Computed values

Crystal & Space group & Case & lab value & Theory & Remark & Result \\
\hline
L21 TaCo2Al & - & - & ordered moment 0.75 μB (for Co) & DFT-PBEsol & - & DOS near EF (about ±0.2 eV) 0.466 states/eV per atom; average Fermi velocity 2.791 10⁵ m/s; spin polarisation in the vicinity of the Fermi level 10.87 %; maximum atom-resolved spin moment 0.970 μB; E_MAE (easy axis > 0) 0.000 meV/atom; magnetocrystalline anisotropy energy density (positive for an easy axis) 0.000 MJ/m³ \\
tetragonal V3Cu2 & I4/mmm & P = 4 GPa & - & AM05 & - & DOS near EF (about ±0.2 eV) 0.737 states/eV per atom \\
orthorhombic AuF2 & Cmce & uniaxial [001] strain of -2% & - & HSE06+D3(BJ) & - & DOS near EF (about ±0.2 eV) 0.284 states/eV per atom; strain energy per atom 0.388 meV/atom; uniaxial stress (+ tensile, − compressive) -0.366 GPa \\
monoclinic La2Zn3In5 & C2 & - & - & DFT (r2SCAN) & - & DOS near EF (about ±0.2 eV) 0.242 states/eV per atom \\
ScMn2Ge4 & I4/mmm & - & - & DFT-PBEsol & - & DOS near EF (about ±0.2 eV) 0.583 states/eV per atom; spin polarisation in the vicinity of the Fermi level 8.91 %; maximum atom-resolved spin moment 2.669 μB \\
tetragonal Sc2ZrIn & P4/mmm & (001) in-plane biaxial strain of -1% & - & DFT (r2SCAN) & - & DOS near EF (about ±0.2 eV) 0.863 states/eV per atom; average Fermi velocity 3.107 10⁵ m/s; strain energy per atom 1.221 meV/atom; average in-plane stress (tensile positive) -0.689 GPa \\
Nb2MnRu3 & P4/mmm & - & - & mBEEF & not the ground state & DOS near EF (about ±0.2 eV) 0.470 states/eV per atom; spin polarisation in the vicinity of the Fermi level 3.75 %; maximum atom-resolved spin moment 3.914 μB \\
Dy2S2Te & I4/mmm & on the lattice of Ce2S2Te & - & DFT-PBEsol & - & DOS near EF (about ±0.2 eV) 3.059 states/eV per atom; spin polarisation in the vicinity of the Fermi level -90.69 %; maximum atom-resolved spin moment 4.710 μB \\
tetragonal VCo4Ga3 & P4/mmm & - & - & DFT (r2SCAN) & - & DOS near EF (about ±0.2 eV) 0.586 states/eV per atom; spin polarisation in the vicinity of the Fermi level 60.14 %; maximum atom-resolved spin moment 1.048 μB \\
trigonal Sc6Sn2O & P-3m1 & - & - & DFT (r2SCAN) & - & DOS near EF (about ±0.2 eV) 1.143 states/eV per atom \\
1T-VS2 & - & - & - & r2SCAN-L & - & DOS near EF (about ±0.2 eV) 0.406 states/eV per atom; average Fermi velocity 1.935 10⁵ m/s; spin polarisation in the vicinity of the Fermi level 37.20 %; maximum atom-resolved spin moment 1.001 μB \\
tetragonal CoNiCu & I4mm & - & - & PBEsol+SOC & - & DOS near EF (about ±0.2 eV) 0.950 states/eV per atom; maximum atom-resolved spin moment 1.656 μB; largest orbital moment magnitude on any atom 0.081 μB \\
rhombohedral BaScB2O6 & R-3 & - & - & DFT (r2SCAN) & - & DOS near EF (about ±0.2 eV) 0.491 states/eV per atom \\
orthorhombic Ta6Cr5Mn & Immm & (001)-oriented surface, film thickness 13.0 Å & - & DFT-PBEsol & - & DOS near EF (about ±0.2 eV) 1.011 states/eV per atom \\
W7Cu & C2/m & on the lattice of W7Ag & - & r2SCAN+SOC & - & DOS near EF (about ±0.2 eV) 0.369 states/eV per atom \\
orthorhombic GaB2N2Sb & Fmm2 & - & - & TASK & - & DOS near EF (about ±0.2 eV) 0.154 states/eV per atom \\
B19 MoRh & Pmma & (100) in-plane biaxial strain of +1% & - & DFT (r2SCAN) & - & DOS near EF (about ±0.2 eV) 0.807 states/eV per atom; average Fermi velocity 4.991 10⁵ m/s; strain energy per atom 4.625 meV/atom; average in-plane stress (tensile positive) 5.210 GPa \\
rhombohedral MgSc2Hf & R-3m & - & - & DFT-PBEsol & - & DOS near EF (about ±0.2 eV) 1.370 states/eV per atom; average Fermi velocity 1.740 10⁵ m/s \\
D019 WIr3 & - & under +4.5% shear between [11-20] and [1-100] & - & mBEEF & - & DOS near EF (about ±0.2 eV) 0.530 states/eV per atom \\
Sr2FeMoS6 & Fm-3m & - & - & r2SCAN+rVV10 & doubtful & DOS near EF (about ±0.2 eV) 0.438 states/eV per atom; spin polarisation in the vicinity of the Fermi level -42.09 %; maximum atom-resolved spin moment 3.440 μB \\
rhombohedral TaTiMoP3 & R3 & - & - & DFT (r2SCAN) & - & DOS near EF (about ±0.2 eV) 0.149 states/eV per atom \\
ZrTi5Ga2O2 & Amm2 & on the lattice of Hf5ZrGa2O2 & - & r2SCAN+D3(BJ)-ATM & - & DOS near EF (about ±0.2 eV) 0.644 states/eV per atom \\
Mn3Si & Fm-3m & -2.4% uniaxial strain along [001] & unstrained Mn3Si (D0_3, Fm-3m): ordered moment 0.19 μB (for Mn, 4.2 K, B/D sites) & DFT-PBEsol & doubtful & DOS near EF (about ±0.2 eV) 1.030 states/eV per atom; average Fermi velocity 1.745 10⁵ m/s; spin polarisation in the vicinity of the Fermi level 69.10 %; maximum atom-resolved spin moment 2.160 μB; strain energy per atom 3.985 meV/atom; uniaxial stress (+ tensile, − compressive) -4.761 GPa \\
BaSrMg2Si2 & P4mm & -3.6% uniaxial strain along [100] & - & DFT (LDA) & - & DOS near EF (about ±0.2 eV) 0.116 states/eV per atom; strain energy per atom 8.845 meV/atom; uniaxial stress (+ tensile, − compressive) -3.073 GPa \\